Calculated properties

When a Mg dopant on a Ga site in monoclinic monocalcium gallate (Wyckoff 4e, x = 0.24, y = 0.06, z = 0.37) is calculated with r2SCAN with HSE06 band edges, the 0–0 transition energy for electron capture starting from charge state 0 is 3.76 eV, the reorganization energy for electron capture by the q = 0 defect is 1.00 eV, the average phonon energy for electron capture in charge state 0 is 51 meV, the lower-bound Huang-Rhys factor for capture of an electron by the defect with charge 0 is 19.5, the configuration-coordinate crossing-point barrier for electron capture by the 0 charge state is 1.91 eV and the peak photon energy emitted if electron capture by the 0 charge state is radiative is 2.76 eV. We ran r2SCAN+rVV10 on Li(110) (Im-3m)/MnGa(110) (P4/mmm), coincidence cell 3 and found that its work of separation per unit area is 1.78 J m-2, its minimum interfacial distance is 2.61 Å and its Φ(Li) − Φ(MnGa) is -1.25 eV. When V<sub>2</sub>Ni<sub>9</sub>Sb (P4/mmm, #123) is calculated with DFT-r2SCAN, the density of states at the Fermi level with spin-orbit coupling is 0.81 per eV per atom. When Eu(HF)(BF4)2F (P21/m) is calculated with r2SCAN shifted to the HSE06 gap, the index of refraction at 31° to the a-axis for a wavelength of 589 nm is 1.38, the refractive index n<sub>b</sub> at 589 nm is 1.40 and the refractive index n for 589 nm light polarised at 54° to the c axis is 1.40. We ran r2SCAN, quasi-harmonic to first order on M-gadolinium orthotantalate and found that its mean linear thermal expansion coefficient at 300 K from r2SCAN is 8.5 ppm/°C, its linear thermal expansivity α averaged from 300 K to 1000 K using the r2SCAN meta-GGA is 9.5 ppm/°C, its Grüneisen γ (300 K, r²SCAN) is 1.54 and its r2SCAN thermal pressure coefficient at 300 K is 3.87 MPa/K. When GaNbO4 (C2/m) is calculated with DFT-r2SCAN, the C46 is -5.4 GPa. We ran r2SCAN+U on CaYTi2O6 (Pc) and found that its magnetic moment is 0.1 μB/atom. We ran CHGNet 0.3.0 (machine-learned potential) on Sn<sub>5</sub>GeSi<sub>3</sub>C<sub>3</sub> (Cm, #8) (-1% (010) biaxial strain) (remark: without LO-TO splitting) and found that its highest phonon wavenumber at q = 0 (without LO–TO splitting) is 561 cm-1. We ran WC on SrCa<sub>2</sub>Mg<sub>6</sub>N<sub>6</sub> (P-31m, #162) (remark: doubtful: it includes the strain energy of another functional's geometry) and found that its mixing energy relative to SrMg<sub>2</sub>N<sub>2</sub> and CaMg<sub>2</sub>N<sub>2</sub> in the P-3m1 structure is 8.525 meV atom⁻¹. When Rb2NaMnF6 (I4/mmm) is calculated with DFT-HSE06, the volume is 15 A^3/atom. As measured, it has a volume of 15.15 Å³/atom (diffraction). We ran DFT-r2SCAN on Na<sub>2</sub>O (sodium monoxide) (Fm-3m, #225) and found that its magnetic moment is 0.0 μB/atom. When electrons in BaGe2P2 (P42mc) is calculated with HSE06 + spin-orbit coupling, the maximum PF/τ at 300 K with a Seebeck coefficient of at least 100 μV/K in magnitude is 13 ×10¹⁰ W/(m K² s). We ran r2SCAN+rVV10 on In<sub>2</sub>CrTe<sub>4</sub> (P-3m1, #164) (remark: without LO-TO splitting) and found that its highest phonon wavenumber at q = 0 (without LO–TO splitting) is 194 cm-1. When K2BaBr6 (P-1) is calculated with r2SCAN+rVV10, the electron band mass is 6.70 m₀. We ran r2SCAN+rVV10 on Fe<sub>3</sub>GeTe<sub>2</sub> (iron germanium telluride) (P6<sub>3</sub>/mmc, #194) and found that its Fermi-level DOS projected onto Fe 3d orbitals (per eV per Fe atom) is 0.36, its Fermi-level DOS projected onto Ge 4s orbitals (per eV per Ge atom) is 0.054, its Fermi-level DOS projected onto Ge 4p orbitals (per eV per Ge atom) is 0.14, its Fermi-level DOS projected onto Te 5s orbitals (per eV per Te atom) is 0.005 and its Fermi-level DOS projected onto Te 5p orbitals (per eV per Te atom) is 0.44. We ran r2SCAN+rVV10 on C<sub>17</sub>H<sub>18</sub>N<sub>2</sub>O (P-1, #2) and found that its hull distance is 165 meV atom⁻¹, its cohesive energy per atom is 4.97 eV atom⁻¹ and its crystal density is 1.31 g/cc.